First-principles data

## LaPaO₄ (R3̄m, No. 166)
r²SCAN results
enthalpy of formation: -4.0 eV/atom

## delta′-niobium(III) nitride, biaxially strained by +1.2% in the (0001) plane
r²SCAN results
300 K lattice-scattering resistivity in the basal plane: 20.03 μΩ·cm
phonon-limited resistivity along the c axis at room temperature: 15.91 μΩ·cm
electron-phonon coupling strength λ: 0.199
electronic MFP λ_e (T = 300 K): 14.18 nm
experiment: unstrained NbN (fcc, Fm-3m): resistivity 78 μΩ cm; unstrained NbN (phase not stated): resistivity 78 μΩ cm, electron–phonon coupling constant 0.95 (femtosecond pump-probe reflectivity)

## Ni4GaAl2Si (P4/mmm)
r²SCAN results
calculated density: 6.95 g/cm^3
E_hull (compound itself excluded from the hull): 49 meV atom⁻¹
cohesive energy: 4.69 eV/atom
electronic DOS g(E_F): 0.34 per eV per atom

## rock-salt PbSe (Fm-3m)
rSCAN results
cell volume per atom: 29 Å³/atom
experiment: volume 28.67 Å³/atom (298 K, diffraction)

## MgPbSSe(112̄0) surface (R3m, No. 160), 8.1-Å-thick slab
PET-OMat-S (machine-learned potential) results
surface energy per unit area: 0.3 J m⁻²

## NbTcO₄ (Pc, No. 7)
r²SCAN results
calculated density: 6.25 g/cm^3
E_hull (compound itself excluded from the hull): -1 meV atom⁻¹
cohesive energy: 6.32 eV/atom

## chromium diphosphide (CrP₂) (Pnnm, No. 58)
r2SCAN+rVV10 results
net magnetization: 0.0 Bohr magnetons per atom

## BiOBr₂ (I4/mmm, No. 139)
r2SCAN+rVV10 results
calculated density: 5.81 g/cm^3
cohesive energy: 3.00 eV/atom

## Cu₃Al₂InO₆ (C2/m, No. 12)
GGA-PBEsol results
bulk modulus B_0: 164 GPa

## HfWNbC₃ (P3m1, No. 156)
GGA-PBEsol results
mean density of states in a window of roughly ±0.2 eV centred on E_F: 0.345 states/eV per atom
polycrystalline shear modulus in the Voigt-Reuss-Hill approximation: 207.0 GPa
Young's modulus (Voigt–Reuss–Hill average): 510.2 GPa
elastic constant C11: 572.9 GPa
elastic constant C12: 155.3 GPa
elastic constant C13: 216.3 GPa

## 2H-aluminium nitride
GGA-PBE results
cell volume per atom: 11 Å³/atom
experiment: volume 10.43 Å³/atom (diffraction)

## trichromium silicide (Cr₃Si) (Pm3̄n, No. 223)
GGA-PBE results
shear modulus: 154.9 GPa
E-modulus: 384 GPa
experiment: shear modulus 137 GPa, Young's modulus 350 GPa